First-principles data

Pb2YSbO6 [C2/c, no. 15]; DFT-r2SCAN; bulk modulus: 118 GPa
Ca3Cu2O5 [Immm, no. 71]; r2SCAN+U; bulk modulus: 128 GPa
Sr5Te4Se [I4/mmm, no. 139]; r2SCAN+rVV10; bulk modulus: 38 GPa
TiMo5 [C2/m, no. 12]; DFT-r2SCAN; bulk modulus: 244 GPa
ZrTi4Zn [P4/mmm, no. 123]; DFT-r2SCAN; bulk modulus: 110 GPa
Mg4AuGa3 [P4/mmm, no. 123]; DFT-r2SCAN; bulk modulus: 62 GPa
Ca3Si8P14 [P2_1/c, no. 14]; DFT-r2SCAN; bulk modulus: 54 GPa
WTlCl6 [F-43m]; PET-MAD-S 1.6 (machine-learned potential); bulk modulus: 12 GPa
PbTe2 [I4/mcm]; DFT-PBEsol; bulk modulus: 44 GPa
In5Ga2Sn2 [C2/m]; DFT-r2SCAN; bulk modulus: 38 GPa
Hf2TaReS4Se4 [C2/m, no. 12]; rVV10; bulk modulus: 41 GPa
W5Al [Cmmm]; DFT-r2SCAN; bulk modulus: 272 GPa
CrIr2Rh [I4/mmm, no. 139]; DFT-PBEsol; bulk modulus: 323 GPa
Sc8ZrN6 [C2/m]; DFT-r2SCAN; bulk modulus: 150 GPa
Sr3Ir7Zn2 [R-3m]; DFT-r2SCAN; bulk modulus: 161 GPa
1T-NiTe2 [P-3m1]; DFT-r2SCAN; bulk modulus: 46 GPa; vs experimental value: bulk modulus 53.3 GPa (synchrotron powder XRD at room temperature)
Zr5TaFe4 [P4/mmm, no. 123]; DFT-r2SCAN; bulk modulus: 123 GPa
BaGa2Te2Se2 [Cccm, no. 66]; r2SCAN+rVV10; bulk modulus: 29 GPa
elpasolite CABB, at 4 gigapascals; DFT-PBEsol; bulk modulus: 47 GPa; vs experimental value: Cs2AgBiBr6 (Fm-3m) at ambient pressure: bulk modulus 27.3 GPa
SrLa4Zn5 [P4/mmm, no. 123]; DFT-r2SCAN; bulk modulus: 44 GPa
Ba2HfSnO6 [Fm-3m, no. 225]; DFT-r2SCAN; bulk modulus: 166 GPa
Os3Rh [P-6m2]; DFT-r2SCAN; bulk modulus: 384 GPa
Sr2YAuO6 [Fm-3m]; DFT-PBEsol; bulk modulus: 146 GPa
Cu3Sn4 [R-3m, no. 166]; DFT-r2SCAN; bulk modulus: 81 GPa
Li3TaS3Te [R3m]; DFT-PBEsol; bulk modulus: 11 GPa
TiPdP [Pnma, no. 62]; DFT-r2SCAN; bulk modulus: 171 GPa
NiP2O6 (nickel metaphosphate) [C2/c, no. 15]; r2SCAN+U; bulk modulus: 100 GPa
NiU2O6 [P321, no. 150]; r2SCAN+U; bulk modulus: 150 GPa
Hf2Ti2N3 [C2/m]; DFT-PBEsol; bulk modulus: 230 GPa
K2S2O6 (potassium dithionate) [P321, no. 150]; DFT-r2SCAN; bulk modulus: 15 GPa
Au4InSb3 [Cmmm, no. 65]; DFT-r2SCAN; bulk modulus: 88 GPa
MoO(PO4) [P4/n, no. 85]; r2SCAN+U+rVV10; bulk modulus: 68 GPa